{"compound": "Fr2EuAgBr6", "space_group": "Fm-3m, No. 225", "method": "r2SCAN+rVV10", "net spin moment [μ_B/atom]": 0.6}
{"compound": "Mg2SeTe", "space_group": "I-42d", "method": "PBEsol", "frequency of the lowest Γ-point optical mode (negative values denote imaginary frequencies) [cm-1]": 58.58, "average lattice thermal conductivity at room temperature [W/(m·K)]": 7.142, "κ_lat ⊥ c at room temperature [W/(m·K)]": 7.272, "lattice contribution to the c-axis thermal conductivity at room temperature [W/(m·K)]": 6.880, "directionally averaged lattice thermal conductivity at room temperature without isotope scattering [W/(m·K)]": 7.375}
{"compound": "K3As4OBr2Cl4F7", "space_group": "P1", "system": "(111) surface", "method": "r2SCAN", "surface formation energy [J m⁻²]": 0.1}
{"compound": "Pd2Se2IBr3", "space_group": "Pm, No. 6", "method": "r2SCAN+rVV10", "frequency of the lowest Γ-point optical mode (negative values denote imaginary frequencies) [cm-1]": -68.53}
{"compound": "Sr2CoMoO6", "space_group": "P-1, No. 2", "method": "r2SCAN+U and HSE06", "band center of the strongest IR absorption [cm-1]": 597, "band strength A of the most intense IR absorption [km/mol]": 1659, "summed IR intensity ΣI_IR [km/mol]": 11684, "ωLO,max [cm-1]": 763}
{"compound": "barium silicide", "space_group": "P4_332, No. 212", "experiment": "BaSi2 (orthorhombic, Pnma): highest zone-centre phonon = 486 cm⁻¹ (film, Raman microscopy)", "method": "PBEsol", "remark": "without LO-TO splitting", "highest optical phonon frequency at Γ [cm-1]": 369}
{"compound": "NaMnBO3", "space_group": "C2/c, No. 15", "method": "r2SCAN + spin-orbit coupling", "MCA constant [MJ/m³]": 0.014, "magnetocrystalline energy [meV per magnetic atom]": 0.0055}
{"compound": "ScHf2Ni2", "space_group": "P4/mbm, No. 127", "method": "r2SCAN", "first-neighbor distance r(Ni–Ni) [Å]": 2.60, "Hf–Ni nearest-neighbor distance [Å]": 2.68, "Sc–Ni nearest-neighbor distance [Å]": 2.89}